## Br2La2Si in P2_1/m, monoclinic
DFT (PBEsol) results
cell volume per atom: 27.8 Å^3/atom

## InAlP2 in P3m1, -4.5% biaxial strain in the (0001) plane, other dimensions held
GW (G0W0@PBE) results
calculated smallest valence-to-conduction band gap at the same k-point: 2.515 eV
experiment: Al0.5In0.5P (alloy, F-43m): smallest direct gap 2.69 eV (film, 5 K)

## KNYb3 in P6_3/mmc, hexagonal
DFT (r2SCAN) results
mass per unit volume: 5.52 g/cm³
E_hull (compound itself excluded from the hull): 282 meV/atom
E_coh: 2.72 eV per atom
density of states at the Fermi level: 0.96 per eV per atom

## BaMg2O8P2 in P321, trigonal
DFT (r2SCAN) results
net magnetic moment μ: 0.00 μB/atom